Calculated properties

In the lab, the (100) surface of Ga2O3 (C2/m) shows a surface electron affinity of 4 eV (single crystal, (100) face, photoemission spectroscopy). HSE06, with the vacuum from r2SCAN+rVV10 predicts that the (100) beta-Ga₂O₃ surface (against: GaAs) has a surface IP_HSE06 of 8.06 eV and an E_vac − EC (HSE06) of 3.82 eV.
HSE06, with the vacuum from r2SCAN+rVV10 gives the (001) As₂Na₂RaSr surface (P4/nmm, #129) a surface IP_HSE06 of 1.84 eV and an E_vac − EC (HSE06) of 0.81 eV.
HSE06, with the vacuum from r2SCAN+rVV10 gives the (110) chalcopyrite As₂SnZn surface a surface IP_HSE06 of 5.19 eV and an E_vac − E_CBM (HSE06, most stable face) of 4.28 eV.
HSE06, with the vacuum from r2SCAN+rVV10 predicts that the (001) O₅SeU surface (P2₁/m, #11) has a surface IP_HSE06 of 7.89 eV and an E_vac − E_CBM (HSE06, most stable face) of 3.66 eV.
HSE06, with the vacuum from r2SCAN+rVV10 predicts that the (101) O₈ThW₂ surface (I4/m, #87) (against: GaAs) has a surface IP_HSE06 of 9.94 eV and an E_vac − EC (HSE06) of 4.51 eV.
HSE06, with the vacuum from r2SCAN+rVV10 gives the (110) sulvanite-type Cu₃NbTe₄ surface a surface IP_HSE06 of 4.89 eV and an E_vac − EC (HSE06) of 3.35 eV.
HSE06, with the vacuum from r2SCAN+rVV10 predicts that the (001) surface of UTeO6 (P21/c) has a surface IP_HSE06 of 9.68 eV and an E_vac − E_CBM (HSE06, most stable face) of 6.32 eV.
HSE06, with the vacuum from r2SCAN+rVV10 gives the (0001) surface of TlCu3S2 (P-3m1) a surface IP_HSE06 of 5.17 eV and an E_vac − E_CBM (HSE06, most stable face) of 3.58 eV.
HSE06, with the vacuum from r2SCAN+rVV10 predicts that the (001) BrInO surface (Pmmn, #59) has a surface IP_HSE06 of 7.91 eV and an E_vac − E_CBM (HSE06, most stable face) of 4.59 eV.
HSE06, with the vacuum from r2SCAN+rVV10 gives the (001) Cl₂HgO₂Pb₂ surface (C2/m, #12) a surface IP_HSE06 of 6.38 eV and an E_vac − E_CBM (HSE06, most stable face) of 3.25 eV.
HSE06, with the vacuum from r2SCAN+rVV10 gives the (100) sulvanite-type Cu₃S₄Ta surface (P-43m, #215) a surface IP_HSE06 of 5.26 eV and an E_vac − E_CBM (HSE06, most stable face) of 2.35 eV.
HSE06, with the vacuum from r2SCAN+rVV10 predicts that the (0001) Al₂SeTe surface (P-3m1, #164) has a surface IP_HSE06 of 5.48 eV and an E_vac − EC (HSE06) of 3.83 eV.
HSE06, with the vacuum from r2SCAN gives the (10-10) surface of Sc2O2S (P63/mmc) a surface IP_HSE06 of 6.43 eV and an E_vac − EC (HSE06) of 3.24 eV.
HSE06, with the vacuum from r2SCAN+rVV10 predicts that the (100) surface of HfZrTe2O8 (P21) has a surface IP_HSE06 of 5.62 eV and an E_vac − E_CBM (HSE06, most stable face) of 0.86 eV.
HSE06, with the vacuum from r2SCAN+rVV10 gives the (0001) surface of Bi2Zn5Si4F36 (P-3) a surface IP_HSE06 of 11.90 eV and an E_vac − E_CBM (HSE06, most stable face) of 7.03 eV.